Simulation summary

Q: What does DFT-HSE06 give for CuAu-ordered CuInS2 (space group P-4m2) (+3% biaxial strain in the (100) plane)?
A: The cell volume per atom is 22.4 A^3/atom.
As measured, unstrained CuInS2 (I-42d) has a volume of 21.20 Å³/atom (diffraction).

Task: estimate the DFT-r2SCAN result for V5Ru6Ir (space group Immm).
Answer: cell volume per atom 13.5 A^3/atom

Q: What does DFT-r2SCAN give for tetragonal Mn2NiIr (space group I-4m2)?
A: The cell volume per atom is 13.0 A^3/atom.

Q: What does vdW-DF2 give for monoclinic ZrTe2S6 (space group C2/m)?
A: The cell volume per atom is 27.1 A^3/atom.

Q: What does DFT-PBEsol give for Hf5RhSb2 (space group I4/mcm)?
A: The cell volume per atom is 20.3 A^3/atom.

Q: What does PET-OMAD-S (machine-learned potential) give for orthorhombic MgGa2SnN4 (space group Fmm2)?
A: The cell volume per atom is 12.6 A^3/atom.

Q: What does DFT-r2SCAN give for rhombohedral ZnThF6 (space group R-3m)?
A: The cell volume per atom is 11.8 A^3/atom.

Task: estimate the DFT-r2SCAN result for monoclinic Hf6CN5 (space group C2/m).
Answer: cell volume per atom 11.8 A^3/atom

Task: estimate the MACE-MPA-0 (machine-learned potential) result for monoclinic Co3OsGa (space group Cm).
Answer: cell volume per atom 12.0 A^3/atom

Q: What does DFT-HSE06 give for tetragonal Ca3YPt4 (space group I4/mmm) (+0.75% strain applied along the [001] axis)?
A: The cell volume per atom is 21.3 A^3/atom.

Q: What does DFT-r2SCAN give for orthorhombic Hf2CoPt (space group Cmcm)?
A: The cell volume per atom is 17.5 A^3/atom.

Task: estimate the SOGGA11 result for rhombohedral InAl4N2As3 (space group R3m).
Answer: cell volume per atom 18.5 A^3/atom